DFT results

HSE06 gives MgFeGeO$_{4}$ in Imma a calculated bandgap energy of 2.58 eV.

G0W0 with spin-orbit coupling gives HfGe$_{2}$O$_{6}$ in P$\bar{3}$1m a calculated bandgap energy of 6.44 eV.

HSE06 gives Cs$_{2}$Ac$_{2}$SeS$_{3}$ in Pm (-0.8% [100] uniaxial strain) a calculated bandgap energy of 3.41 eV.

vdW-DF3-opt2 predicts that RhAlI$_{6}$ in C2 has a calculated bandgap energy of 1.22 eV.

r2SCAN+SOC gives TiMo$_{2}$ in Cmmm a calculated bandgap energy of 0.00 eV.

HSE06 predicts that Ba(ClO$_{3}$)$_{2}$ in Fdd2 has a calculated bandgap energy of 7.13 eV.

PBEsol predicts that MgZnIn in C2/m has a calculated bandgap energy of 0.00 eV.

HSE06+D3 gives Y$_{2}$TeSe$_{2}$ in Immm a calculated bandgap energy of 1.94 eV.

HSE06 gives PbOs2O6 in P-31m a calculated bandgap energy of 2.20 eV.

r2SCAN gives CsCl-type RhIn (+1% biaxial strain parallel to (110)) a calculated bandgap energy of 0.00 eV.

HSE06 predicts that PdPtCuSb in F-43m has a calculated bandgap energy of 0.00 eV.

r2SCAN+U predicts that ZnMnF4 in Pnc2 has a calculated bandgap energy of 3.32 eV.

r2SCAN predicts that ordered Mg$_{0.5}$Zn$_{0.5}$Pd in P4/mmm (P4/mmm atomic arrangement with 67% mixed pairs) has a calculated bandgap energy of 0.00 eV.

LDA (VWN) gives La5Ag4Sn in P4/mmm a calculated bandgap energy of 0.00 eV.

HSE06 gives FeScF$_{6}$ in R$\bar{3}$ (at the lattice parameters of FeAuF$_{6}$) a calculated bandgap energy of 5.35 eV.

SCAN gives ε1-Cu$_{3}$Ge a calculated bandgap energy of 0.00 eV.

r2SCAN predicts that In$_{3}$GaB$_{2}$As$_{6}$ in P3m1 has a calculated bandgap energy of 0.00 eV.

r2SCAN predicts that NaCdAs in P4/nmm has a calculated bandgap energy of 0.32 eV.

r2SCAN gives LaGa2H2 in P-3m1 a calculated bandgap energy of 0.00 eV.

Experimentally, MgGeO3 (Pbca) has an optical gap of 5.68 eV (polycrystal, 295 K, diffuse reflectance). GW (G₀W₀@r2SCAN) gives MgGeO$_{3}$ in R32 a calculated bandgap energy of 5.77 eV.

evGW0@r2SCAN predicts that LiN$_{3}$ in R$\bar{3}$m (shear strain of +3.38% between the [0001] and [1$\bar{1}$00] directions) has a calculated bandgap energy of 7.33 eV.

HSE06 predicts that Na2BeSnCl6 in R3 has a calculated bandgap energy of 4.91 eV.

PBEsol predicts that CdI2-type FeI$_{2}$ has a calculated bandgap energy of 0.00 eV.

Measurements on Cu2ZnGeS4 (Pmn21) find a band gap of 2.25 eV (wurtz-stannite, direct). DD-RSH-CAM with spin-orbit coupling gives wurtzite-stannite Cu2ZnGeS4 in Pmn21 a calculated bandgap energy of 2.29 eV.